monoclinic indium niobium vanadium oxide (In2NbVO8) (space group #3) | PET-OMAD-S (machine-learned potential) | coefficient of linear expansion at 300 K averaged over the three principal axes: 5.946 10⁻⁶/K | overall Grueneisen parameter (T = 300 K): 1.070 | constant-pressure heat capacity at 300 K: 229.4 J/(mol K) | S_298.15: 228.1 J/(mol K)
rock-salt PSc (space group #225) | PET-OMAD-S (machine-learned potential) | coefficient of linear expansion at 300 K averaged over the three principal axes: 11.42 10⁻⁶/K | overall Grueneisen parameter (T = 300 K): 1.674 | constant-pressure heat capacity at 300 K: 44.84 J/(mol K) | S_298.15: 46.86 J/(mol K)
rhombohedral CMo3P2 (space group #155) | r²SCAN | coefficient of linear expansion at 300 K averaged over the three principal axes: 5.574 10⁻⁶/K | overall Grueneisen parameter (T = 300 K): 1.630 | constant-pressure heat capacity at 300 K: 125.46 J/(mol K) | S_298.15: 117.24 J/(mol K)
hcp Ca | GGA-PBEsol | coefficient of linear expansion at 300 K averaged over the three principal axes: 19.33 10⁻⁶/K | overall Grueneisen parameter (T = 300 K): 1.020 | constant-pressure heat capacity at 300 K: 25.66 J/(mol K) | S_298.15: 42.65 J/(mol K); vs observed: Ca (Fm-3m): linear thermal expansion coefficient 22.3 10⁻⁶/K (298 K, CRC Handbook value), Grüneisen parameter 1.2, standard entropy 41.6 J/(mol K) (298.15 K); Ca (fcc, Fm-3m): heat capacity 25 J/(mol K) (298 K)
cubic magnesium silver antimonide (MgAgSb) (space group #216) | GGA-PBEsol | coefficient of linear expansion at 300 K averaged over the three principal axes: 16.20 10⁻⁶/K | overall Grueneisen parameter (T = 300 K): 1.846 | constant-pressure heat capacity at 300 K: 74.31 J/(mol K) | S_298.15: 118.17 J/(mol K); vs observed: linear thermal expansion coefficient 21 10⁻⁶/K (300 to 693 K, high-temperature powder X-ray diffraction)
cubic intermetallic RuSn (space group #221) | GGA-PBEsol | coefficient of linear expansion at 300 K averaged over the three principal axes: 9.388 10⁻⁶/K | overall Grueneisen parameter (T = 300 K): 2.224 | constant-pressure heat capacity at 300 K: 49.00 J/(mol K) | S_298.15: 69.06 J/(mol K)
B2 AlIr | PET-OMAD-S (machine-learned potential) | coefficient of linear expansion at 300 K averaged over the three principal axes: 8.411 10⁻⁶/K | overall Grueneisen parameter (T = 300 K): 2.066 | constant-pressure heat capacity at 300 K: 45.30 J/(mol K) | S_298.15: 54.52 J/(mol K)
CdO (space group Fm-3m) | PET-OMAD-S (machine-learned potential) | coefficient of linear expansion at 300 K averaged over the three principal axes: 12.70 10⁻⁶/K | overall Grueneisen parameter (T = 300 K): 1.839 | constant-pressure heat capacity at 300 K: 45.68 J/(mol K) | S_298.15: 57.96 J/(mol K); vs observed: linear thermal expansion coefficient 13.2 10⁻⁶/K (NaCl type, mean coefficient on heating, labelled alpha-1000), heat capacity 43.43 J/(mol K) (B1, 298 K), standard entropy 55 J/(mol K) (298 K)
chalcopyrite As2MgSi (space group #122) | GGA-PBEsol | coefficient of linear expansion at 300 K averaged over the three principal axes: 2.854 10⁻⁶/K | overall Grueneisen parameter (T = 300 K): 0.334 | constant-pressure heat capacity at 300 K: 89.08 J/(mol K) | S_298.15: 118.96 J/(mol K)
hexagonal intermetallic Sc7Ti (space group #187) | GGA-PBEsol | coefficient of linear expansion at 300 K averaged over the three principal axes: 8.638 10⁻⁶/K | overall Grueneisen parameter (T = 300 K): 0.885 | constant-pressure heat capacity at 300 K: 200.00 J/(mol K) | S_298.15: 268.96 J/(mol K)
Be (space group P63/mmc) | r²SCAN | coefficient of linear expansion at 300 K averaged over the three principal axes: 9.391 10⁻⁶/K | overall Grueneisen parameter (T = 300 K): 1.099 | constant-pressure heat capacity at 300 K: 15.41 J/(mol K) | S_298.15: 8.479 J/(mol K); vs observed: linear thermal expansion coefficient 12.3 10⁻⁶/K (273 to 373 K), Grüneisen parameter 1.17 (at normal volume (V/V0 = 1)), heat capacity 16.443 J/(mol K) (hexagonal, 298 K), standard entropy 9.5 J/(mol K) (298.15 K)
tetragonal calcium tungsten oxide (CaWO4) (space group #88) | GGA-PBEsol | coefficient of linear expansion at 300 K averaged over the three principal axes: 10.64 10⁻⁶/K | overall Grueneisen parameter (T = 300 K): 1.060 | constant-pressure heat capacity at 300 K: 114.60 J/(mol K) | S_298.15: 129.90 J/(mol K); vs observed: linear thermal expansion coefficient 14.1 10⁻⁶/K (scheelite, polycrystal, 298 to 1123 K, dilatometry), Grüneisen parameter 1.248 (tetragonal, 293 K, Hill average of single-crystal elastic constants), heat capacity 114.1 J/(mol K) (single crystal, 298.15 K, adiabatic calorimetry), standard entropy 126.4 J/(mol K) (scheelite, 298.15 K)
chalcopyrite BCuS2 | r²SCAN | coefficient of linear expansion at 300 K averaged over the three principal axes: 8.024 10⁻⁶/K | overall Grueneisen parameter (T = 300 K): 1.294 | constant-pressure heat capacity at 300 K: 78.76 J/(mol K) | S_298.15: 81.60 J/(mol K)
gamma-CuI, under 0.5 GPa | PET-OMAD-S (machine-learned potential) | coefficient of linear expansion at 300 K averaged over the three principal axes: 11.32 10⁻⁶/K | overall Grueneisen parameter (T = 300 K): 1.133 | constant-pressure heat capacity at 300 K: 49.08 J/(mol K) | S_298.15: 89.24 J/(mol K); vs observed: CuI (F-43m) at ambient pressure: linear thermal expansion coefficient 19.2 10⁻⁶/K, heat capacity 54.1 J/(mol K) (298 K), standard entropy 96.7 J/(mol K) (298 K)
BaCa5Si2O2 (space group Imm2) | GGA-PBEsol | coefficient of linear expansion at 300 K averaged over the three principal axes: 13.45 10⁻⁶/K | overall Grueneisen parameter (T = 300 K): 1.347 | constant-pressure heat capacity at 300 K: 232.7 J/(mol K) | S_298.15: 308.2 J/(mol K)
chalcopyrite CuSe2Tl | PET-OMAD-S (machine-learned potential) | coefficient of linear expansion at 300 K averaged over the three principal axes: 8.856 10⁻⁶/K | overall Grueneisen parameter (T = 300 K): 0.918 | constant-pressure heat capacity at 300 K: 97.04 J/(mol K) | S_298.15: 172.52 J/(mol K); vs observed: standard entropy 180 J/(mol K) (at 298 K, by electromotive force measurements)